Calculated properties

formula	space group	theory	result	observed
KUSe3	Pnma	HSE06	computed lowest direct bandgap 1.62 eV	-
hexagonal LiBeSb	P6₃mc, hexagonal	HSE06	computed lowest direct bandgap 1.77 eV; computed E_g^SOC 1.13 eV; computed smallest same-k valence-to-conduction gap with SOC 1.56 eV	-
tetragonal Sr₂GdCu₂IrO₈	P4/mmm, tetragonal	HSE06	computed lowest direct bandgap 0.83 eV	-
monoclinic BaZnIrO₅	C2/c, monoclinic	HSE06	computed lowest direct bandgap 1.67 eV	-
monoclinic Ra₂Yb(BO₃)₂	C2/m, monoclinic	HSE06	computed lowest direct bandgap 1.65 eV; computed E_g^SOC 1.06 eV; computed smallest same-k valence-to-conduction gap with SOC 1.08 eV	-
MnTi2S6	C2/m	HSE06	computed lowest direct bandgap 0.89 eV	-
orthorhombic OsSi₂	Cmce, orthorhombic	HSE06	computed lowest direct bandgap 1.56 eV; computed E_g^SOC 1.40 eV	band gap = 1.4 eV (β-FeSi2 type, orthorhombic, 300 K, indirect)
orthorhombic Rb(HF)(H₂PO₄)	Pna2₁, orthorhombic	HSE06	computed lowest direct bandgap 7.75 eV; computed E_g^SOC 7.61 eV	-
monoclinic CuTi₂O₂(PO₄)₂	P2₁/c, monoclinic	r2SCAN+U	computed lowest direct bandgap 2.37 eV	-
rhombohedral NaTl₃MnCl₆	R-3c, rhombohedral	r2SCAN+U+rVV10	computed lowest direct bandgap 3.82 eV; computed E_g^SOC 3.62 eV	-
Rb3Nb2Br9	P63/mmc	r2SCAN+rVV10	computed lowest direct bandgap 0.73 eV	-
monoclinic CuRuTeO₆	C2/c, monoclinic	r2SCAN+U	computed lowest direct bandgap 0.43 eV; computed E_g^SOC 0.42 eV	-
triclinic Cs₂Ru(NO)(C₂O₄)Cl₃	P-1, triclinic	HSE06	computed lowest direct bandgap 3.32 eV; computed E_g^SOC 3.30 eV	-
monoclinic GeRu₂O₇	C2/c, monoclinic	r2SCAN+U	computed lowest direct bandgap 1.14 eV	-
monoclinic BaPuCl₄	C2/c, monoclinic	r2SCAN+rVV10	computed lowest direct bandgap 0.64 eV	-
CuAu-ordered CuAlSe₂	-	HSE06	computed lowest direct bandgap 1.91 eV	CuAlSe2 (I-42d): band gap = 2.67 eV (295 K)